{"formula": "CsPbI3 (Pnma, relative to aqueous CsCl, by magic-angle-spinning NMR, on a powder, for Cs)", "source": "lab-measured", "NMR chemical shift [ppm]": 166.9}
{"formula": "CaGeP2O8 (C2/c, relative to 85% H₃PO₄, by magic-angle-spinning NMR, on a powder, for P)", "source": "lab-measured", "NMR chemical shift [ppm]": -17.6}